1. Cu [Fm-3m, No. 225]: DFT (r2SCAN) density of states N(E) averaged over approximately E_F ± 0.2 eV 0.285 states/eV per atom, average Fermi velocity 11.41 10⁵ m/s, polarization-averaged intraband plasma energy 9.258 eV, bulk resistivity × MFP, directional mean 6.577 10⁻¹⁶ Ω m²; vs experimental value: plasma energy = 8.88 eV (Drude fit to measured dielectric function)
2. VOCl2 [Ama2, No. 40]: r2SCAN+U E_form -1.7 eV atom⁻¹; vs experimental value: VOCl2 (Immm): formation enthalpy = -165 kcal/mol (298 K)
3. RaBa2Cl6 [P-62m, No. 189]: hybrid DFT (HSE06) calculated band gap E_g 5.9 eV
4. CaPd2H2 [Imm2, No. 44]: DFT (r2SCAN) magnetic moment 0.0 μ_B/atom
5. BaCu2ZrS4 [Pc, No. 7]: DFT (r2SCAN) magnetic moment 0.0 μ_B/atom
6. TaVO5 [Cmcm, No. 63], temperature: 300: DFT (PBEsol) c-axis lattice thermal conductivity at 300 K (BTE, PBEsol) 3.11 W/(m K)
7. CaPb3 [Pm-3m, No. 221]: DFT-LDA atomic volume 28 Å3/atom; vs experimental value: volume = 29.25 Å³/atom (diffraction)
8. Pt2Al3 [P-3m1, No. 164], +1% [0001] uniaxial strain: DFT (PBE) atomic volume 17 Å3/atom
9. B2 MgY [Pm-3m], +1.6% uniaxial strain along [110]: DFT (PBEsol) density of states N(E) averaged over approximately E_F ± 0.2 eV 1.242 states/eV per atom, average Fermi velocity 2.873 10⁵ m/s, polarization-averaged intraband plasma energy 3.775 eV, bulk resistivity × MFP, directional mean 11.47 10⁻¹⁶ Ω m², strain energy per atom 1.310 meV atom⁻¹, stress along the uniaxial loading direction (positive for tension) 0.942 GPa
10. Ni2AlSi3 [Pn-3m, No. 224]: DFT (r2SCAN) ρ 4.78 g/cm3, cohesive energy E_c 4.95 eV atom⁻¹, DOS at E_F 0.19 per eV per atom
11. Nb4SnB4S [P-6m2]: DFT (PBE) ρ 7.36 g/cm3, ΔE vs. competing phases 83 meV atom⁻¹, cohesive energy E_c 6.61 eV atom⁻¹, DOS at E_F 0.50 per eV per atom
12. Sc2Pt3Zn [P-3m1, No. 164]: DFT (r2SCAN) magnetic moment 0.0 μ_B/atom